| crystal | symmetry | case | theory | remark | result | observed |
|---|---|---|---|---|---|---|
| Mg$_{4}$La$_{3}$Sr | Pmmm | - | r2SCAN | - | volume 32.7 A^3/atom | - |
| Sr$_{2}$Mn$_{3}$H$_{2}$P$_{4}$O$_{16}$ | P2$_{1}$/c | temperature: 300 K | r²SCAN+U | - | phonon frequency at which cumulative κ$_{lat}$ reaches 50% of the total 48 cm⁻¹; phonon frequency at which cumulative κ$_{lat}$ reaches 90% of the total 237 cm⁻¹ | - |
| SiP | Pm | - | r2SCAN | - | calculated energy gap 1.38 eV | SiP (Cmc21): band gap = 1.71 eV |
| Ba | Fm-3m | - | r2SCAN | elastically unstable | elastic constant C$_{11}$ 6.4 GPa; elastic constant C$_{12}$ 8.2 GPa; elastic constant C$_{44}$ 8.5 GPa | - |
| Y3Cu2Ge3 | Cmcm | - | r2SCAN | - | resistivity–mean free path product along the worst axis 30.5 ×10⁻¹⁶ Ω m²; charge-current spin polarization P$_{j}$ 27 % | - |
| Co$_{4}$Fe$_{3}$Mn | Im$\bar{3}$m | - | r2SCAN | metallic, and in good metals electrons carry most of the heat | carrier thermal conductivity LσT at 300 K calculated with PBEsol 180 W m⁻¹ K⁻¹; Pugh's ductility index (B/G) 1.63; P-wave velocity V$_{P}$ 6.69 km/s; v$_{t}$ 3.89 km/s; mean acoustic wave velocity 4.31 km/s; θ$_{Debye}$ 569 K; theoretical minimum κ$_{L}$ 1.6 W m⁻¹ K⁻¹ | - |
| SnHfS$_{3}$ | Pnma | sulfur self-interstitial (S$_\text{i}$) | r²SCAN+rVV10 with HSE06 band edges | further charges may be stable | zero-phonon energy for hole capture at a centre of charge -2 0.98 eV; relaxation energy for hole capture in charge state -2 0.43 eV; mean phonon energy E$_{ph}$ for capture of a hole by the -2 charge state 23 meV; HR factor S, lower limit (h⁺ capture, charge state -2) 18.8; classical hole capture barrier (q = -2) 0.17 eV; emission maximum assuming radiative hole capture by a center of charge -2 0.55 eV | - |
| Pd$_{4}$MgLa$_{2}$Sb$_{3}$ | P$\bar{4}$m2 | 121Sb Mössbauer spectrum | r2SCAN | - | ⟨δ⟩ relative to InSb 1.94 mm/s | - |